Computed values

ZrBiTe3 (space group No. 160) by r²SCAN+D3 → calculated band gap Eg 0.0 eV
MoV2Ge (space group No. 40), in the V2MoSi lattice by DFT-PBEsol → calculated band gap Eg 0.0 eV
V2S3Te (space group P3m1), on the lattice of Ge2S3Te by HSE12s → calculated band gap Eg 0.0 eV
PuLaRb2Se4 (space group No. 10) by r²SCAN+rVV10 → calculated band gap Eg 0.8 eV
BaMoF6 (space group R-3m), (11-20) surface, 7.5 Å film by HISS → calculated band gap Eg 3.6 eV
ZnCdSe2 (space group No. 122) by hybrid DFT (HSE06) → calculated band gap Eg 1.9 eV [experiment: ZnCdSe2 (alloy, F-43m): band gap = 2.1 eV (experimental value quoted from Adachi's 2009 compilation)]
HfBa3F10 (space group No. 63) by hybrid DFT (HSE06) → calculated band gap Eg 8.9 eV
In4KRb3P4H4 (space group No. 160) by DFT-PBEsol → calculated band gap Eg 1.4 eV
C14H11F2N3S (space group No. 2) by hybrid DFT (HSE06) → calculated band gap Eg 4.3 eV
HfMgN2 (space group No. 62) by hybrid DFT (HSE06) → calculated band gap Eg 2.7 eV
Nb2AlLuO8 (space group No. 8) by TPSSh → calculated band gap Eg 4.4 eV
CS2 (space group No. 64), under an applied pressure of 3 GPa by DD-r²SCANH → calculated band gap Eg 3.9 eV